Calculated properties

At the SevenNet-l3i5 (machine-learned potential) level, AlPO3Se (space group P1) shows a mean atomic volume of 19 Å³ per atom.

At the r²SCAN level, orthorhombic YScCr₂B₈ (space group Pmc2₁) shows a mean atomic volume of 9 Å³ per atom.

According to revTPSS, D024 TiNi₃ has a mean atomic volume of 11 Å³ per atom. Measurements on TiNi3 (P63/mmc) find a volume of 11.67 Å³/atom (diffraction).

At the r²SCAN level, orthorhombic Ba₂AuN (space group Cmcm) ((001) plane strained biaxially by -2%) shows a mean atomic volume of 27 Å³ per atom.